Al2ScSn in P4/mmm, tetragonal
functional: SOGGA
density of states within about 0.2 eV of the Fermi energy: 0.508 states/eV per atom

RaPtSi3 in I4mm
functional: DFT (r2SCAN)
average formation energy E_f for a vacancy set: 1.11 eV

MnN in Pmmn, orthorhombic
functional: hybrid DFT (HSE06)
calculated band-gap energy: 0.00 eV

Ag2CrO4 in Fd-3m
functional: DFT (r2SCAN)
cell volume per atom: 13.0 Å³/atom
lab value: Ag2CrO4 (Pnma): volume 13.99 Å³/atom (diffraction)

Sc3Pd2Ga9 in Immm, orthorhombic
functional: DFT (r2SCAN)
electric field gradient (EFG) V_zz at palladium nuclei: 2.25 ×10²¹ V/m²
electric field gradient asymmetry η at the palladium nucleus: 0.41
Pd quadrupolar coupling constant C_Q (absolute value): 35.9 MHz
highest-frequency Pd NQR line: 10.5 MHz

BaSr2S3 in Immm, orthorhombic
functional: r2SCAN+rVV10
constant-volume specific heat capacity at 298 K: 0.348 J/(g K)

LaTaON2 in Fmmm, orthorhombic, holes
functional: r2SCAN + spin-orbit coupling
remark: The undoped crystal's own electrons and holes change the coefficient by 10 μV/K or more up to 10¹⁹ per cm³ at 900 K, and the second set's often at heavier doping and lower temperature too. Those values hang on the gap, and on giving electrons and holes the same relaxation time. r2SCAN usually makes a gap too narrow. HSE06 gives these bands a gap of 1.60 eV
thermoelectric power (TEP) at 300 K with doping of 1e+18 per cubic centimetre: 592 uV/K
thermoelectric power (TEP) at 300 K with doping of 1e+19 per cubic centimetre: 396 uV/K
thermoelectric power (TEP) at 300 K with doping of 1e+20 per cubic centimetre: 215 uV/K
thermoelectric power (TEP) at 300 K with doping of 1e+21 per cubic centimetre: 70 uV/K

Cd2Al2S2Se3 in P-3m1, trigonal
functional: PBEsol+D3(BJ)
directional harmonic mean hole mass ⟨1/m_h*⟩⁻¹: 0.425 mₑ
Voigt–Reuss–Hill shear modulus: 22.34 GPa
VRH Young's modulus: 58.46 GPa
single-crystal elastic constant C11: 96.21 GPa
single-crystal elastic constant C12: 43.70 GPa

Ca4Pd3Sb8 in P-4m2, tetragonal, Au replacing Pd (site 2 of 3), 1-in-6 replacement
functional: DFT (PBEsol)
substitution energy: 0.56 eV

Ca2NiIn2 in C2/m, monoclinic
functional: DFT (r2SCAN)
DOS at the Fermi level: 0.60 per eV per atom

ZnAm6Si2S14 in P3, trigonal
functional: DFT (r2SCAN)
magnitude of the spin contribution to the americium magnetic moment in the presence of SOC: 5.68 μ_B
total spin mag. moment incl. SO coupling: 35.04 μB per formula unit

Fe2Co in Cmmm, orthorhombic
functional: DFT (r2SCAN)
Im ε_inter at ħω = 0.5 eV: 21
Im ε_inter at ħω = 0.75 eV: 28
Im ε_inter at ħω = 1 eV: 29
Im ε_inter at ħω = 1.25 eV: 23
Im ε_inter at ħω = 1.5 eV: 21
Im ε_inter at ħω = 2 eV: 19

CaLa2PtAl3Ge2 in Amm2, orthorhombic
functional: DFT (r2SCAN)
cell volume per atom: 22.0 Å³/atom

AlB2N3 in Cm, monoclinic, (001) plane strained biaxially by +2%
functional: DFT-LDA
cell volume per atom: 8.7 Å³/atom

wurtzite MgTe
functional: r2SCAN+rVV10
remark: no self-trapped carrier was found
self-trapping energy of the hole polaron: 0.00 eV

Au3Zn2Al in Cmmm, orthorhombic, at 7.5 GPa
functional: hybrid DFT (HSE06)
wavenumber of the lowest-lying optical phonon at the Brillouin zone centre (negative if imaginary): 20.70 cm⁻¹

MgNb4VO12 in P1, triclinic
functional: hybrid DFT (HSE06)
maximum absolute site-projected moment within V spheres: 2.04 μ_B

KReF6 in Fm-3m, cubic, +1% uniaxial deformation along [110]
functional: PET-OMat-S (machine-learned potential)
cell volume per atom: 24.0 Å³/atom

(10-10)-oriented V5Si3 surface in P63/mcm, hexagonal, outermost layer Si, subsurface V
functional: DFT (r2SCAN)
workfunction: 4.78 eV

Ca2NiF6 in P42/mnm
functional: r2SCAN+U shifted to the HSE06 gap
n(0): 1.45
clamped-ion dielectric permittivity ε(∞): 2.12
refractive index at a wavelength of 589 nm: 1.46
birefringence in the long-wavelength limit: 0.025
birefringence value (Δn) at λ = 589 nm: 0.025
Abbe number V_d: 87

Hg2Mg2Se3Te in P-4m2
functional: DFT-LDA
wavenumber of the lowest-lying optical phonon at the Brillouin zone centre (negative if imaginary): 17.96 cm⁻¹

SrCu3Pd4O12 in Im-3, cubic
functional: r2SCAN+U
perceptual lightness L*: 70
color coordinate a*: -1
b* coordinate in CIELAB colour space: -2
chroma (C*_ab): 2

olivine MnFeSiO4
functional: r2SCAN+U
maximum sphere-projected spin moment: 4.25 μ_B
splitting between spin-up and spin-down bands averaged over the top 1 eV of filled states: 0.005 eV
avg. spin splitting (CBM to CBM + 1 eV): 0.036 eV
stabilization energy of the best altermagnetic state over the best competing magnetic state: 1.5 meV per magnetic atom

TmAgSn in P-62m, hexagonal
functional: DFT (r2SCAN)
PDOS(E_F) of thulium 5d orbitals per eV per atom of Tm: 0.26
PDOS(E_F) of silver 4d orbitals per eV per atom of Ag: 0.017
PDOS(E_F) of tin 5s orbitals per eV per atom of Sn: 0.003
PDOS(E_F) of tin 5p orbitals per eV per atom of Sn: 0.089